monoclinic gallium(III) oxide, n-type carriers by PBEsol on HSE06 bands (remark: The power factor isn't converged with the carriers' mesh of wavevectors) => drift mobility at 300 K 280 cm²/(V s), weighted mobility at 300 K 40 cm²/(V s), diffusion coefficient at 300 K 7.2 cm²/s, momentum relaxation time at 300 K 45 fs, acoustic branches share of resistance to nearest 5 percent 0.00, conductivity mass at 300 K 0.28 m_e
Ag3CuGe2S4Te2 (P1) by LDA (remark: doubtful: it includes the strain energy of another functional's geometry) => energy of mixing from Ag2GeS2Te and Cu2GeS2Te in the Imm2 structure 0.130 meV/atom
Cd4Cs2Se8SnZn (C2/c), temperature: 300 by r²SCAN+rVV10 => lattice thermal conductivity in its best direction at 300 K by the Boltzmann equation in r2SCAN 0.58 W/(m K), mean lattice thermal conductivity with one isotope of each element at 300 K by the Boltzmann equation in r2SCAN 0.49 W/(m K), share of the heat-carrying phonons' scattering that is by four-phonon collisions at 300 K by the Boltzmann equation in r2SCAN 19.9 %, free path beyond which half of the heat is carried at 300 K by the Boltzmann equation in r2SCAN 22.4 nm, lattice thermal conductivity along a at 300 K by the Boltzmann equation in r2SCAN 0.58 W/(m K), lattice thermal conductivity along b at 300 K by the Boltzmann equation in r2SCAN 0.55 W/(m K)
O3SeY3 (R-3), at 600 K by r²SCAN => frequency below which heat is carried in 100 nm grains (50%) 79 cm-1, frequency below which heat is carried in 100 nm grains (90%) 154 cm-1
Mn3Fe4V6O24 (P-1), (01-1) surface, ending in O over half a plane of Mn2O2 and VO2, from the bulk band edges by HSE06 => surface electron affinity 4.89 eV
CdCu2GeS3Te (Cm), Sb_Ge center by r²SCAN with HSE06 band edges => unpaired electrons (charge +1) 0.00, unpaired electrons (charge 0) 1, unpaired electrons (charge -1) 0.00
IrPd2Ga2 (Cmmm), 193Ir Mössbauer spectrum by r²SCAN => isomer shift against Ir metal (Ir) -1.13 mm/s
CaLa6Zn5 (Cmmm) by r²SCAN => mean Bader charge (Ca) 1.02 e, mean Bader charge (La) 0.96 e, mean Bader charge (Zn) -1.35 e
MoNbS3Se (P3m1), +0.75% uniaxial strain along [11-20] by rev-vdW-DF2 => density of states within about 0.2 eV of the Fermi level 0.505 states/eV per atom, energy relative to the unstrained cell 0.554 meV/atom, uniaxial stress, positive in tension 1.183 GPa
IrGe (011) on LiI (111), lattice match 2 by r²SCAN+rVV10 (remark: this method failed a lab check: work of separation) => work of separation 0.606 J/m²
Na2Co2TeO6 (C2/m) by r²SCAN+rVV10 => largest spin moment on one atom 2.649 μB; vs lab value: ordered moment 1.83 μB (for Co, 1.6 K, neutron powder diffraction)
Cs2KMn2Br7 (I4/mmm) by r²SCAN+U+rVV10 => energy above hull 43 meV/atom, density 4.06 g/cm³